Calculated properties

Within r²SCAN, ε-Fe2N [P-31m] is found to have a volume of 10.1 Å^3/atom. As measured, it has a volume of 9.75 Å³/atom (diffraction). Cr3BO6 [Pnma, no. 62] was studied in r2SCAN+U, where its volume equals 9.2 Å^3/atom. Experimentally, Cr3BO6 (Pnma) has a volume of 9.14 Å³/atom (diffraction). Within GGA-PBE, PdBaF2 [Fm-3m, no. 225] is found to have a volume of 17.2 Å^3/atom. ScMgNi4 [R-3m] was studied in GGA-PBE, where its volume equals 13.5 Å^3/atom. LiH7S4O16 [P-1, no. 2] was studied in r2SCAN+rVV10, where its volume equals 10.5 Å^3/atom. YNaCS [C2/m, no. 12] was studied in r2SCAN+rVV10, where its volume equals 18.4 Å^3/atom. PbSb2O6 [P-31m, no. 162] was studied in GGA-PBEsol, where its volume equals 14.7 Å^3/atom. In experiments on it, the volume is 14.49 Å³/atom (diffraction). Within r²SCAN, Ca4GeN4 [P2_1/c, no. 14] is found to have a volume of 15.4 Å^3/atom. Ir3Rh3Mg2C [R3m, no. 160] was studied in r²SCAN, where its volume equals 13.6 Å^3/atom. Hg5S3 [C2] was studied in HSE06+D3, where its volume equals 23.9 Å^3/atom. 2H-ZnS ((0001)-plane biaxial strain: +2%) was studied in PET-OMat-S+D3(BJ) (machine-learned potential), where its volume equals 20.0 Å^3/atom. As measured, unstrained ZnS (P63mc) has a volume of 19.81 Å³/atom (diffraction). pyrite-type RuS2 [Pa-3, no. 205] was studied in PET-OMAD-S (machine-learned potential), where its volume equals 14.5 Å^3/atom. As measured, it has a volume of 14.72 Å³/atom (diffraction). TlAgI2 [I4/mcm, no. 140] was studied in GGA-PBEsol, where its volume equals 31.8 Å^3/atom. In the lab, TlAgI2 (I4/mcm) shows a volume of 33.30 Å³/atom (diffraction). Within r²SCAN, rock-salt CaO (under an applied pressure of 16 GPa) is found to have a volume of 12.5 Å^3/atom. In the lab, CaO (Fm-3m) at ambient pressure shows a volume of 13.94 Å³/atom (298 K, diffraction). Within r²SCAN, Fe2CuTlS4 [Cm, no. 8] is found to have a volume of 24.9 Å^3/atom. Within PET-OMAD-S (machine-learned potential), rock-salt NbC [Fm-3m, no. 225] (under an applied pressure of 6 GPa) is found to have a volume of 10.8 Å^3/atom. In experiments on NbC (Fm-3m) at ambient pressure, the volume is 11.16 Å³/atom (diffraction). VCu2LiS4 [P-42m, no. 111] was studied in r²SCAN, where its volume equals 21.3 Å^3/atom. Within AM05, AgMo [P4/mmm, no. 123] is found to have a volume of 15.7 Å^3/atom. tetragonal CrB [I41/amd] was studied in PET-OMAD-S (machine-learned potential), where its volume equals 8.1 Å^3/atom. When CrB (Cmcm) is measured, the volume is 8.50 Å³/atom (diffraction). TiSc2Sb3 [R-3m, no. 166] was studied in GGA-PBE, where its volume equals 24.5 Å^3/atom. Within r²SCAN, Al4CuSb3Te2 [I-4m2, no. 119] is found to have a volume of 28.6 Å^3/atom. InNa [Fd-3m, no. 227] ((001)-plane biaxial strain: +1.2%) was studied in r²SCAN, where its volume equals 24.9 Å^3/atom. Experiment gives unstrained InNa (Fd-3m) a volume of 24.63 Å³/atom (diffraction). Within LDA, PbSiGe6 [Amm2, no. 38] is found to have a volume of 24.4 Å^3/atom. Within optB88-vdW, BiCaI [P2_1/m, no. 11] is found to have a volume of 32.8 Å^3/atom. Within r2SCAN+rVV10, Li2F [R-3m, no. 166] is found to have a volume of 11.7 Å^3/atom. Within GGA-PBEsol, AgCuPt2 [R-3m, no. 166] is found to have a volume of 14.5 Å^3/atom. Within r²SCAN, NiGe [P4/nmm, no. 129] is found to have a volume of 13.0 Å^3/atom. In experiments on NiGe (Pnma), the volume is 13.40 Å³/atom (diffraction). Within SevenNet-0 (machine-learned potential), tetragonal BaO2 ((001)-plane biaxial strain: -1.2%) is found to have a volume of 17.1 Å^3/atom. Experiment gives unstrained BaO2 (I4/mmm) a volume of 16.33 Å³/atom (diffraction). AlBNP [P3m1] was studied in GGA-PBEsol, where its volume equals 11.4 Å^3/atom. Within non-SCC DFTB (tight binding), BN [F-43m] (+2% biaxial strain in the (111) plane) is found to have a volume of 6.6 Å^3/atom. In the lab, unstrained BN (F-43m) shows a volume of 5.91 Å³/atom (diffraction). PtRb2As2 [Cmcm, no. 63] was studied in HSE, where its volume equals 30.4 Å^3/atom. Within r2SCAN+D4, Hf2Se [P6_3/mmc, no. 194] is found to have a volume of 20.8 Å^3/atom.